## GeSiS3 (space group P21/c, No. 14), temperature: 600 K
r²SCAN+rVV10 results
median v_g of heat-carrying phonons along the κ_max direction: 1.8 km s⁻¹
median relaxation time τ of the heat carriers in the direction of maximum thermal conductivity: 4.8 ps

## tetragonal iron platinum (101) on a rhombohedral MgB9N(0001) substrate
r²SCAN+rVV10 with HSE06 band edges results
remark: this method failed a lab check: a barrier's change between two metals on one substrate
φ_Bn: 1.46 eV
φ_Bp: 0.89 eV

## Sc6MgSn (space group P4/mmm)
DFT (r2SCAN) results
resistivity–mean free path product along the worst axis: 28.4 ×10⁻¹⁶ Ω m²
transport spin polarisation: -3 %

## B19 TiAu martensite
PET-OMat-S (machine-learned potential) results
mean atomic volume: 17 Å³/atom
measured: TiAu (Pm-3m): volume = 17.23 Å³/atom (diffraction)

## nickel(111)/BaO-terminated barium zirconate (001) interface
r²SCAN+rVV10 results
equilibrium interfacial distance d_0: 2.38 Å

## LaNb7O12 (space group P21/c)
r²SCAN+rVV10 results
formation energy from the elements: -2.8 eV per atom

## CrMnAs2 (space group Pmn21)
SevenNet-0 (machine-learned potential) results
mean atomic volume: 15 Å³/atom

## TaIrZn2 (space group Pmmn, No. 59)
DFT (r2SCAN) results
density of states at the Fermi energy: 0.32 per eV per atom